B2 nickel monoaluminide / PBEsol / bulk modulus B 173 GPa [expt.: bulk modulus 158 GPa]
NaMg3In2 (#123) / r2SCAN / net magnetic moment μ 0.00 μB per atom
BiInSe2Te (#160), atomically thin sheet, 3 layers / optB86b-vdW / cleaving energy 0.36 J/m²
Ca3Mn4O8 (#166) / r2SCAN / volumetric mass density 4.20 g/cm^3 / signed distance to the hull of all other phases (positive above) 80 meV/atom / E_coh 5.24 eV per atom
MnRhIr (#123) / r2SCAN / E_f -0.29 eV per atom
InGaAlBP4 (Cm) / LDA (remark: doubtful: it includes the strain energy of another functional's geometry) / ΔE_mix vs. Cm Ga2AlBP4 and Cm In2AlBP4 4.634 meV/atom
WMoS4 (#8), atomically thin sheet, 1 layer / PBE+D3(BJ) / cleaving energy 0.54 J/m²
BaLa2O4 (Fd-3m) / r2SCAN / E_f -3.41 eV per atom
Ba2AuPF2 (#194) / HSE06 / calculated minimum direct energy gap 0.45 eV
NaLa5Ti5O18 (R3) / r2SCAN, of the electrons alone, at long wavelengths / refraction index 2.355 / birefringence δ 0.119
Tl3AsS4 (#217) / PBE / atomic volume 29.8 Å³ per atom [expt.: Tl3AsS4 (Pnma): volume 27.39 Å³/atom (diffraction)]
Cd2AsCl (#115) / r2SCAN+rVV10 / net magnetic moment μ 0.00 μB per atom